Task: estimate the DFT (r2SCAN) result for LiBe2BS4 (I-4).
Answer: V/N 14.5 Å³ per atom

Task: estimate the r2SCAN+U result for Li3MnSn2O7 (C2/c).
Answer: V/N 10.7 Å³ per atom

Q: What does DFT (PBEsol) give for AlTa (P-3m1, no. 164)?
A: The V/N is 16.9 Å³ per atom.

Q: What does DFT (PBEsol) give for pyrite-type ruthenium diselenide?
A: The V/N is 17.3 Å³ per atom.
Experimentally, it has a volume of 17.42 Å³/atom (diffraction).

Q: What does DFT (r2SCAN) give for RbNb3O2N4 (Immm)?
A: The V/N is 15.5 Å³ per atom.

Q: What does SCAN give for alpha-potassium bifluoride?
A: The V/N is 13.0 Å³ per atom.
Experiment gives it a volume of 13.68 Å³/atom (diffraction).

Q: What does PET-OMAD-S (machine-learned potential) give for ordered AlAs0.5Sb0.5 (P3m1, no. 156)?
A: The V/N is 25.9 Å³ per atom.

Task: estimate the SCAN result for LaPb2Sn (P4/mmm, no. 123).
Answer: V/N 29.0 Å³ per atom

Task: estimate the r2SCAN+U result for β-cobalt oxyhydroxide.
Answer: V/N 7.6 Å³ per atom
In experiments on CoO2H (P63/mmc), the volume is 7.77 Å³/atom (diffraction).

Task: estimate the DFT (PBE) result for rutile tin dioxide (P42/mnm, no. 136) (+2.25% isotropic strain within the (001) plane).
Answer: V/N 13.0 Å³ per atom
Experiment gives unstrained SnO2 (P42/mnm) a volume of 11.91 Å³/atom (diffraction).

Q: What does r2SCAN+U give for LiMnCl3 (C2/m)?
A: The V/N is 21.4 Å³ per atom.

Q: What does DFT (r2SCAN) give for HfOsB (P-62m)?
A: The V/N is 13.1 Å³ per atom.

Q: What does DFT (r2SCAN) give for CuCN (P63mc)?
A: The V/N is 12.4 Å³ per atom.

Task: estimate the revPBE result for B2 AgSc (Pm-3m, no. 221) (under 7.5 GPa pressure).
Answer: V/N 19.1 Å³ per atom
Experimentally, AgSc (Pm-3m) at ambient pressure has a volume of 19.86 Å³/atom (diffraction).

Q: What does r2SCAN+rVV10 give for rhombohedral neodymium oxyfluoride (R-3m, no. 166)?
A: The V/N is 14.8 Å³ per atom.
Measurements on it find a volume of 14.74 Å³/atom (diffraction).

Q: What does PET-MAD-S 1.6 (machine-learned potential) give for zinc selenide (ZnSe) (+1% isotropic strain within the (110) plane)?
A: The V/N is 23.0 Å³ per atom.
As measured, unstrained ZnSe (F-43m) has a volume of 22.55 Å³/atom (diffraction).

Task: estimate the DFT (r2SCAN) result for CuRhRuTa (P4mm, no. 99).
Answer: V/N 14.2 Å³ per atom

Task: estimate the DFT (r2SCAN) result for Fe6Ga3Ge2Mn3 (Amm2, no. 38).
Answer: V/N 13.1 Å³ per atom

Q: What does DFT (r2SCAN) give for Ag2La3Zn (P-3m1, no. 164)?
A: The V/N is 27.4 Å³ per atom.

Task: estimate the r2SCAN+rVV10 result for AuSn2 (P63mc, no. 186).
Answer: V/N 24.7 Å³ per atom
Experimentally, AuSn2 (Pbca) has a volume of 23.72 Å³/atom (diffraction).

Task: estimate the optB86b-vdW result for alpha-cuprous aluminum tetrachloride.
Answer: V/N 23.6 Å³ per atom
When CuAlCl4 (Pna21) is measured, the volume is 25.06 Å³/atom (293 K, diffraction).

Q: What does r2SCAN+rVV10 give for V2OSe2 (I4/mmm)?
A: The V/N is 18.1 Å³ per atom.

Task: estimate the DFT (PBEsol) result for ordered YAs0.25P0.75 (Pm-3m, no. 221).
Answer: V/N 22.4 Å³ per atom

Q: What does r2SCAN+U give for perovskite iron(II) titanate (Pnma, no. 62)?
A: The V/N is 10.1 Å³ per atom.
When FeTiO3 (R-3) is measured, the volume is 10.53 Å³/atom (diffraction).

Task: estimate the r2SCAN+rVV10 result for Rb3W2I9 (R3m).
Answer: V/N 38.7 Å³ per atom

Task: estimate the PET-OMat-S (machine-learned potential) result for Ag2AuIn (P-6m2, no. 187).
Answer: V/N 19.4 Å³ per atom

Q: What does DFT (r2SCAN) give for B2Fe2Gd (I4/mmm, no. 139)?
A: The V/N is 12.3 Å³ per atom.

Task: estimate the r2SCAN+U result for MnO6SrTc2 (Pmn21, no. 31).
Answer: V/N 11.6 Å³ per atom

Q: What does PET-OMAD-S (machine-learned potential) give for α-NbPd3?
A: The V/N is 15.0 Å³ per atom.
In experiments on it, the volume is 14.90 Å³/atom (diffraction).

Q: What does AM05 give for wurtzite CdSe (P63mc)?
A: The V/N is 28.7 Å³ per atom.
In experiments on it, the volume is 28.05 Å³/atom (diffraction).

Task: estimate the DFT (r2SCAN) result for LuO6SbZn2 (R3, no. 146).
Answer: V/N 11.7 Å³ per atom

Task: estimate the DFT (PBE) result for PbPtS (P213, no. 198).
Answer: V/N 21.0 Å³ per atom